Simulation summary

Mn7 Pt1 in P4/mmm, tetragonal by SevenNet-0 (machine-learned potential) (remark: not the ground state) → ΔE<sub>f</sub> 0.04 eV/atom
Sr3Rh2Pd2As4 in P-3m1 by r2SCAN → ΔE<sub>f</sub> -0.95 eV/atom
brown phase BaNd<sub>2</sub>CuO<sub>5</sub> by r2SCAN+D3 → ΔE<sub>f</sub> -2.91 eV/atom
Ag3 Cl6 Pu1 in R-3, rhombohedral by r2SCAN+U → ΔE<sub>f</sub> -1.33 eV/atom
Se4 Sn2 Te2 Ti1 in C2/m, monoclinic by r2SCAN+D3(BJ)-ATM+SOC → ΔE<sub>f</sub> -0.57 eV/atom
Pb3HgSe2Te2 in R-3m by SevenNet-0 (machine-learned potential) → ΔE<sub>f</sub> -0.35 eV/atom
F7 Sc1 Si1 in Imma, orthorhombic by r2SCAN+U+rVV10 → ΔE<sub>f</sub> -3.73 eV/atom
Ni2 Ta3 in I4/mmm, tetragonal by PET-OMat-S (machine-learned potential) → ΔE<sub>f</sub> -0.17 eV/atom
Au6 Rb2 S1 Se3 in Cm, monoclinic by PBEsol → ΔE<sub>f</sub> -0.38 eV/atom
O20 P5 Rb3 Ti3 in Pca2<sub>1</sub>, orthorhombic by LAK → ΔE<sub>f</sub> -2.79 eV/atom
Hf2TaNb3N6 in R32 by r2SCAN-L (remark: doubtful: it includes the strain energy of another functional's geometry) → ΔE<sub>f</sub> -1.43 eV/atom
AuBe5-type ZrNi<sub>5</sub> in F-43m, cubic by PBE → ΔE<sub>f</sub> -0.33 eV/atom; vs experimental value: formation enthalpy = -210 kJ/mol
Ga1 O2 Pd1 in P6<sub>3</sub>/mmc, hexagonal by PBEsol → ΔE<sub>f</sub> -1.30 eV/atom
Cs2 S6 Y2 Zr1 in C2/m, monoclinic by r2SCAN+rVV10 → ΔE<sub>f</sub> -2.10 eV/atom
Ga16 Hf6 Rh7 in Fm-3m, cubic by r2SCAN → ΔE<sub>f</sub> -0.65 eV/atom
Bi1 In1 Li1 Na1 in P4/nmm, tetragonal by r2SCAN → ΔE<sub>f</sub> -0.38 eV/atom